First-principles data

Sr2Ca3Mg4 (space group P-3m1) was studied in r²SCAN, where its elastic constant (C11) equals 46.8 GPa, its elastic constant (C12) equals 15.5 GPa, its elastic constant (C13) equals 6.7 GPa, its elastic constant (C33) equals 47.2 GPa, its elastic constant (C44) equals 7.4 GPa and its elastic constant (C14) equals 7.8 GPa. Within r2SCAN+rVV10, ZnAlNOF$_6$ (space group Pnma) is found to have an energy of formation of -2.51 eV/atom. Fe4Al3 (space group I4/mmm) (+1.5% uniaxial strain along [001]) was studied in GGA-PBEsol, where its lowest optical phonon at the zone centre (negative if imaginary) equals 127.6 cm⁻¹. Within r²SCAN, TaWC$_2$ (space group Imm2) is found to have an energy of formation of -0.25 eV/atom. Within r²SCAN, Cu$_{23}$Ag$_{17}$ (space group P1) is found to have an energy of formation of 0.12 eV/atom. The (11-20) surface of RbLiHgF6 (space group P312) (5.4 Å film) was studied in HSE12s+SOC (remark: doubtful: it includes the strain energy of another functional's geometry), where its surface energy equals 0.10 J/m2. Cd2VO4 (space group C2/m) was studied in HSE12, where its computed band gap equals 3.38 eV. Within r2SCAN+U shifted to the HSE06 gap, CoTcO$_5$ (space group C2/c) is found to have a computed onset above band gap of 0.04 eV, an onset of direct absorption at 10 per μm of 3.01 eV, a direct absorption at 589 nm of 0.00 per μm and an efficiency of an ideal solar cell 0.5 μm thick by direct absorption of 9.8 %. Within r²SCAN, YBe$_2$ (space group P6/mmm) is found to have an energy of formation of 0.04 eV/atom. Within r²SCAN, Mo$_3$N$_2$ (space group R$\bar{3}$m) (remark: metallic, and in good metals electrons carry most of the heat) is found to have a bulk over shear modulus of 2.19, a longitudinal sound speed of 7.64 km/s, a transverse sound speed of 4.07 km/s, a mean sound speed of 4.55 km/s, a Debye temperature of 605 K and a minimum lattice thermal conductivity of 1.8 W/(m K). Within r2SCAN+rVV10, the (11-20) surface of ZnInAsTe (space group R3m) (ending in ZnInAsTe over ZnInAsTe) is found to have a tensile surface stress averaged over directions of 0.4 N/m. Interstitial H in amorphous SiO2 was studied in HSE06 (remark: this method failed its lab check; a learned potential made the glass; HSE06 spreads holes too much in silica), where its standard deviation over sites of the transition level above valence band (+1/0) equals 0.20 eV, its standard deviation over sites of the transition level above valence band (0/-1) equals 0.43 eV and its standard deviation over sites of the transition level above valence band (+1/-1) equals 0.21 eV. Within r²SCAN, ZrNiSi (space group Imm2) is found to have a computed band gap of 0.00 eV. Within r2SCAN+rVV10, GaGeAt (space group Cmcm) is found to have a mean Bader charge (Ga) of 0.51 e, a mean Bader charge (Ge) of -0.18 e and a mean Bader charge (At) of -0.33 e. CeMnBr6 (space group P-31m) was studied in r2SCAN+U+rVV10, where its electron density of states mass equals 26 m_e, its effective density of conduction states at 300 K equals 3.4e+21 per cm³, its distance to the next conduction band of its spin equals 0.08 eV, its distance to the conduction bottom of the other spin equals 0.04 eV, its hole mass equals 3.5 m_e and its hole density of states mass equals 7.8 m_e. Within r2SCAN+rVV10, Ba$_4$As$_2$O (space group P2$_1$/m) is found to have an electron mass (along b) of 0.28 m_e, an electron mass (at 2° from the normal to the bc plane) of 0.34 m_e and an electron mass (at 2° from c) of 0.76 m_e. Al$_2$SbP (space group I$\bar{4}$2d) was studied in HSE06, where its lattice thermal conductivity along a at 300 K by the Boltzmann equation in HSE06 equals 32.76 W/(m K), its lattice thermal conductivity along b at 300 K by the Boltzmann equation in HSE06 equals 32.76 W/(m K), its lattice thermal conductivity along c at 300 K by the Boltzmann equation in HSE06 equals 30.35 W/(m K), its free path beyond which half of the heat is carried at 300 K by the Boltzmann equation in HSE06 equals 580.0 nm, its mean lattice thermal conductivity with one isotope of each element at 300 K by the Boltzmann equation in HSE06 equals 32.34 W/(m K) and its share of the heat-carrying phonons' scattering that is by four-phonon collisions at 300 K by the Boltzmann equation in HSE06 equals 7.1 %. Within r2SCAN with HSE06 band edges, substitutional La on the Sr site in SrSnS$_3$ (space group Pnma) (growth conditions most conducive to defect formation) is found to have a formation energy with Fermi level in mid gap of -0.26 eV. Within r²SCAN, MoO$_3$ (space group Pna2$_1$) is found to have an energy above hull of 0.0 meV/atom, a cohesive energy of 5.61 eV/atom and a density of 4.41 g/cm³. When MoO3 (orthorhombic, Pnma) is measured, the density is 4.6 g/cm³. When MoO3 (rhombic, Pnma) is measured, the cohesive energy is 5.5367 eV per atom (0 K). CaIrO3-type MgSiO$_3$ was studied in PBEsol+D3(BJ), where its volume equals 8.1 Å³/atom. As measured, MgSiO3 (Pbca) has a volume of 10.43 Å³/atom (diffraction). PdVO$_4$ (space group I4$_1$md) was studied in r²SCAN, where its mean phonon frequency (Pd) equals 257 cm-1, its mean phonon frequency (V) equals 260 cm-1 and its mean phonon frequency (O) equals 457 cm-1. Within r²SCAN, Sr3O2F (space group Cmcm) is found to have an energy of formation of -2.94 eV/atom. Sc$_3$Pd$_4$Al$_4$ (space group Immm) was studied in r²SCAN, where its mean Bader charge (Sc) equals 1.60 e, its mean Bader charge (Pd) equals -2.67 e and its mean Bader charge (Al) equals 1.47 e. Within r²SCAN, RhPd2Zn3 (space group P4/mmm) is found to have an interband ε2 (0.5 eV) of 23, an interband ε2 (0.75 eV) of 23, an interband ε2 (1 eV) of 27, an interband ε2 (1.25 eV) of 26, an interband ε2 (1.5 eV) of 23 and an interband ε2 (2 eV) of 16.